Computed values

* B20 NiSi, +2.4% strain applied along the [001] axis: PET-MAD-S 1.6 (machine-learned potential) volume 11.2 Å³/atom; vs experimental value: unstrained NiSi (Pnma): volume = 12.10 Å³/atom (diffraction)